r2SCAN predicts that La2Au4ZnSn [P-3m1] has a volume of 23.2 Å³ per atom.

r2SCAN predicts that La3CoIn [R-3c, no. 167] has a volume of 29.7 Å³ per atom.

PBEsol gives Ba2Ca4Se5S [C2, no. 5] a volume of 28.2 Å³ per atom.

r2SCAN+rVV10 predicts that Co3Pt [P-6m2, no. 187] has a volume of 12.1 Å³ per atom.

r2SCAN gives Gd7ZrTa8O32 [C2, no. 5] a volume of 12.5 Å³ per atom.

r2SCAN+rVV10 predicts that MnC12N4H8Se2Cl2 [P-1, no. 2] has a volume of 12.1 Å³ per atom. When MnC12N4H8Se2Cl2 (P-1) is measured, the volume is 12.43 Å³/atom (100 K, diffraction).

PBEsol predicts that tetragonal SrCuO2 has a volume of 13.0 Å³ per atom.

rev-vdW-DF2 gives BaPd(IO3)4 [P1, no. 1] a volume of 16.2 Å³ per atom. Measurements on it find a volume of 16.60 Å³/atom (293 K, diffraction).

r2SCAN gives MoFe3Au3ZnSn [P4mm, no. 99] a volume of 16.3 Å³ per atom.

r2SCAN+rVV10 predicts that Ba3Sb2S7 [C2/c, no. 15] has a volume of 28.9 Å³ per atom.

rVV10 predicts that Ti4AlGaC2 [P-6m2, no. 187] has a volume of 14.0 Å³ per atom.

r2SCAN+rVV10 predicts that Y6WBi2 [P-62m] has a volume of 28.7 Å³ per atom.

r2SCAN gives Cs2Rb3PuO6 [C2/m, no. 12] a volume of 22.0 Å³ per atom.

r2SCAN predicts that Mg3YTe4 [Cmmm, no. 65] (biaxially strained by +2% in the (001) plane) has a volume of 28.3 Å³ per atom.

non-SCC DFTB (tight binding) predicts that keatite (silicon dioxide) (+0.75% uniaxial strain parallel to [001]) has a volume of 13.5 Å³ per atom. In experiments on unstrained SiO2 (P41212), the volume is 13.34 Å³/atom (diffraction).

SevenNet-l3i5 (machine-learned potential) gives Nb2Cu [I4/mcm] a volume of 16.3 Å³ per atom.

r2SCAN+rVV10 gives ThSbNSe2 [P4/nmm, no. 129] a volume of 23.8 Å³ per atom.

r2SCAN gives CrAmOS2 [C2/m, no. 12] a volume of 16.5 Å³ per atom.

PET-OMat-S (machine-learned potential) gives Al3TiRh4 [P4/mmm] a volume of 13.9 Å³ per atom.

r2SCAN+rVV10 predicts that Ba3Bi2 [R-3c] has a volume of 53.2 Å³ per atom.

r2SCAN+rVV10 gives C14H9BrOS [P21] a volume of 10.4 Å³ per atom.

r2SCAN+rVV10 gives ScTeI7 [P-1, no. 2] a volume of 39.8 Å³ per atom.

vdW-DF2 gives FrCu3S2 [P-3m1] (remark: doubtful: it relaxed to a cell whose proportions differ from the given one's by over 8%) a volume of 30.8 Å³ per atom.

r2SCAN gives ZrTa3C4 [Cmmm, no. 65] a volume of 11.5 Å³ per atom.